DFT results

| formula | space group | theory | remark | result | measured |
|---|---|---|---|---|---|
| Ra2SrI6 | I4/mmm | HSE06 hybrid DFT | - | calculated smallest valence-to-conduction band separation at the same k-point 4.37 eV | - |
| PbSnF8 | C2/c, No. 15 | HSE06 hybrid DFT | - | calculated smallest valence-to-conduction band separation at the same k-point 3.64 eV | - |
| KCdAs | P-6m2 | HSE06 hybrid DFT | - | calculated smallest valence-to-conduction band separation at the same k-point 0.45 eV | - |
| Li5CSe2 | I4/m, No. 87 | HSE06 hybrid DFT | - | calculated smallest valence-to-conduction band separation at the same k-point 4.63 eV | - |
| LiLaSnS4 | Ama2, No. 40 | HSE06 hybrid DFT | - | calculated smallest valence-to-conduction band separation at the same k-point 3.47 eV | - |
| KMgSb | P4/nmm, No. 129 | r2SCANh | - | calculated smallest valence-to-conduction band separation at the same k-point 2.15 eV; mass per unit volume 3.22 g cm⁻³; decomposition energy ΔEd (compound minus competing phases) -126 meV per atom | - |
| 4H-lead iodide | - | r2SCAN+rVV10 | - | calculated smallest valence-to-conduction band separation at the same k-point 2.59 eV | PbI2 (P63mc): band gap 2.46 eV (nanostructure, 6 nm, band-edge photoluminescence peak wavelength) |
| Pr2NiCrO6 | P21/c, No. 14 | r2SCAN+U | 4f levels left out | calculated smallest valence-to-conduction band separation at the same k-point 0.72 eV | - |
| Cd3SCl4 | P3m1 | HSE06 hybrid DFT | - | calculated smallest valence-to-conduction band separation at the same k-point 2.96 eV | - |
| rubidium hexafluoroantimonate | Fm-3m, No. 225 | HSE06 hybrid DFT | - | calculated smallest valence-to-conduction band separation at the same k-point 8.04 eV | - |
| potassium tin tribromide | R3c, No. 161 | HSE06 hybrid DFT | - | calculated smallest valence-to-conduction band separation at the same k-point 2.70 eV | - |
| anti-Ruddlesden-Popper Ca4Sb2O | I4/mmm | HSE06 hybrid DFT | - | calculated smallest valence-to-conduction band separation at the same k-point 1.86 eV; mass per unit volume 3.88 g cm⁻³; decomposition energy ΔEd (compound minus competing phases) -66 meV per atom | - |